Simulation summary

Calculations on the 99Ru Mössbauer spectrum of Sc2TaRu3 (Cmmm) with r²SCAN yield a mean IS (vs. metallic Ru) of -0.07 mm/s. With r²SCAN, we obtain for the (010) facet of orthorhombic AgAsS (Pnma, no. 62) (terminated by half a layer of AgAsS, with AgAsS beneath) a work function φ of 4.90 eV. Calculations on tetragonal HfPdCu (P4/nmm, no. 129) with r²SCAN yield a Hf 5d contribution to N(E$_{F}$) in states per eV per Hf atom of 0.49, a Pd 4d contribution to N(E$_{F}$) in states per eV per Pd atom of 0.096 and a Cu 3d contribution to N(E$_{F}$) in states per eV per Cu atom of 0.045. Calculations on the (11-20) facet of rhombohedral BaIrNiZn (R3m, no. 160) (thickness t = 6.4 Å) with HSE yield a calculated band gap of 0.00 eV. With PET-OMAD-S (machine-learned potential), we obtain for La2OsRhSi4 (Amm2) (+2% uniaxial strain along [100], other dimensions held) an E$_{strained}$ − E$_{unstrained}$ of 4.713 meV atom⁻¹ and a uniaxial stress (tension positive) of 4.002 GPa. With r²SCAN shifted to the HSE06 gap + SOC, we obtain for Pb3CdSe4 (R-3m) a calculated absorption onset relative to the band gap of 0.35 eV, a direct optical absorption onset E$_{onset}$ at 10 μm⁻¹ of 1.48 eV, an optical absorption coefficient for vertical transitions at a wavelength of 589 nm of 37 per μm and a η$_{max}$ of an ideal 0.5 μm thick solar cell (direct transitions only) of 10.7 %. Calculations on orthorhombic AgB$_{3}$O$_{5}$ (Pna2$_{1}$, no. 33) with r²SCAN yield a 44 component of the elastic stiffness tensor in Voigt notation of 65.5 GPa, a 55 component of the elastic stiffness tensor in Voigt notation of 88.2 GPa and a 66 component of the elastic stiffness tensor in Voigt notation of 23.9 GPa. With r²SCAN, we obtain for tetragonal CaCuAl$_{3}$ (I4mm, no. 107) an abs. cross section per particle volume (small sphere in water, 400–700 nm) of 13 μm²/μm³ and an abs. cross section per particle volume (small sphere in water, 700–1350 nm) of 7.0 μm²/μm³. Calculations on crystalline W$_{3}$MoN$_{4}$ on top of a-Al$_{2}$O$_{3}$ with r²SCAN (remark: a learned potential made the glass) yield a work function of the metal surface exposed by separating the interface of 5.062 eV and a work of separation with slabs frozen at the interface geometry of 1.224 J m⁻². With HSE06 + SOC, we obtain for n-type carriers in monoclinic Ag$_{2}$CdGeTe$_{2}$Se$_{2}$ (C2, no. 5) a S at carrier concentration 1e+18 cm⁻³ and T = 300 K of -208 μV/K, a S at carrier concentration 1e+19 cm⁻³ and T = 300 K of -69 μV/K and a S at carrier concentration 1e+20 cm⁻³ and T = 300 K of -43 μV/K. Calculations on trigonal Hg$_{2}$Be$_{4}$Se$_{3}$Te$_{3}$ (P3m1, no. 156) with r²SCAN0 yield a calculated lowest direct bandgap of 1.481 eV. Calculations on NaSbS2 (C2/c) with GGA-PBEsol (remark: without LO-TO splitting) yield a highest optical phonon frequency at Γ of 273 1/cm. With r²SCAN+rVV10, we obtain for monoclinic Y$_{4}$N$_{2}$Te$_{3}$ (P2$_{1}$/c, no. 14) a mean Bader charge on yttrium atoms of 1.94 e, a mean Bader charge on nitrogen atoms of -1.86 e and a mean Bader charge on tellurium atoms of -1.35 e. Calculations on monoclinic Na$_{2}$CrZrSe$_{4}$ (P2/m, no. 10) with HSE yield a calculated band gap of 0.00 eV. When unstrained Mg3BN3 (P63/mmc) is measured, the volume is 12.46 Å³/atom (diffraction). With MACE-MPA-0 (machine-learned potential), we obtain for tetragonal magnesium boron nitride (P4/mmm, no. 123) (-1% biaxial strain parallel to (001)) a volume per atom of 10.7 Å³ per atom. Calculations on Cs3ErY2Te6 (C2/m) with r²SCAN+rVV10 (remark: 4f levels left out) yield a hull distance of 1 meV atom⁻¹, a ρ of 5.41 g/cm^3 and a ΔE$_{f}$ with SOC of -1.649 eV/atom. Calculations on Rh (111)/ZrO$_{2}$ (111) (baddeleyite type) with r²SCAN+rVV10 (remark: this method failed a lab check: a work of adhesion's change between two substrates) yield a work of separation (WoS) of 1.47 J m⁻², a work of adhesion (lesser of the work of separation and twice the metal surface energy) of 1.47 J m⁻² and an equilibrium contact angle of 117 deg. Calculations on Ba2Sr4Ag (P2/m) with r²SCAN yield a principal EFG component V$_{zz}$ at the Ba site of 4.77 ×10²¹ V/m², a η$_{Q}$(Ba) of 0.56, a Ba quadrupolar coupling constant C$_{Q}$ (absolute value) of 27.2 MHz, a highest Ba NQR frequency of 14.3 MHz, a principal EFG component V$_{zz}$ at the Ag site of 3.06 ×10²¹ V/m² and a η$_{Q}$(Ag) of 0.40. With r²SCAN, we obtain for trigonal Pt$_{2}$TcO$_{6}$ (P-31m, no. 162) a ρ of 10.06 g/cm^3, an energy relative to competing phases of 81 meV atom⁻¹ and a cohesive energy E$_{c}$ of 4.75 eV/atom. With r²SCAN, we obtain for tetragonal CaRhGe$_{3}$ (I4mm, no. 107) a bulk modulus B of 93 GPa. Calculations on hexagonal Hf$_{4}$AlC$_{2}$S (P-6m2, no. 187) with r²SCAN yield an abs. cross section per particle volume (small sphere in water, 400–700 nm) of 16 μm²/μm³ and an abs. cross section per particle volume (small sphere in water, 700–1350 nm) of 5.4 μm²/μm³. With r²SCAN, we obtain for rhombohedral CdHgBe$_{5}$S$_{7}$ (R3m, no. 160) a direction-averaged hole mass m$_{h}$ (harmonic mean) of 0.777 m_e. Calculations on Pnma NiSi(001) on R-3c Ga2O3(01-12) with r²SCAN+rVV10 yield a shortest nearest-neighbor distance across the interface of 1.69 angstrom and a dipole-induced potential shift at the interface of 0.106 eV. Calculations on cubic MgCu$_{2}$Al (Fm-3m, no. 225) with r²SCAN yield an abs. cross section per particle volume (small sphere in water, 400–700 nm) of 8.1 μm²/μm³ and an abs. cross section per particle volume (small sphere in water, 700–1350 nm) of 6.9 μm²/μm³. With SevenNet-0 (machine-learned potential), we obtain for orthorhombic Sr$_{2}$IrO$_{3}$ (Immm, no. 71) a G$_{Hill}$ of 40.50 GPa, a Young's modulus E in the Hill approximation of 106.7 GPa, a Poisson's ratio (Hill) of 0.318, a polycrystalline P-wave velocity of 4.531 km s⁻¹, a transverse acoustic velocity v$_{T}$ in polycrystalline form of 2.342 km s⁻¹ and a Debye temperature from elastic constants of 312.6 K. With r²SCAN, we obtain for Cu2CoSiS4 (I-42m) a Weiss constant θ of -102 K. Calculations on Cs3Ta2AsS11 (P21/c) with HSE yield a calculated band gap of 2.75 eV. When unstrained AgAlO2 (β, cristobalite type) is measured, the band gap is 2.83 eV. Calculations on hexagonal silver aluminum oxide (P6$_{3}$/mmc, no. 194) (-1.2% biaxial strain parallel to (11-20)) with GGA-PBEsol yield a calculated band gap of 1.68 eV. Calculations on n-type carriers in rutile stannic oxide (P4$_{2}$/mnm, no. 136) with PBEsol on HSE06 bands yield an all-valley density-of-states mass m$_{DOS}$ at 300 K of 0.23 m_e, an effective density of states (300 K) of 0.28 ×10¹⁹ per cm³, a modeled Seebeck coefficient at a carrier concentration of 1 × 10¹⁸ cm⁻³ and 300 K of -260 μV/K, a PF_max (model, 300 K) of 4.6 μW/(cm K²), an electronic dielectric constant of 4.00 and an ε$_{s}$ of 11.9. With DFT-LDA, we obtain for rhombohedral CsIBr$_{6}$ (R-3, no. 148) a volume per atom of 31.4 Å³ per atom. Calculations on orthorhombic Sc$_{5}$MnCo$_{6}$ (Immm, no. 71) with r²SCAN yield a plasma frequency ω$_{p}$ of 3.56 eV, a v$_{F}$,rms of 4.17 ×10⁵ m/s, an electrical resistivity times electron MFP of 16.9 ×10⁻¹⁶ Ω m², a ħω_p,min of 3.18 eV, an ω$_{p}$,max of 3.75 eV and an electrical resistivity times electron mean free path (ρ·λ) for transport along the best axis of 15.3 ×10⁻¹⁶ Ω m². Calculations on the (110) facet of cubic MgZrPdCu (F-43m, no. 216) (thickness t = 9.1 Å) with PET-OMat-S (machine-learned potential) yield a surface energy per unit area of 1.31 J m⁻².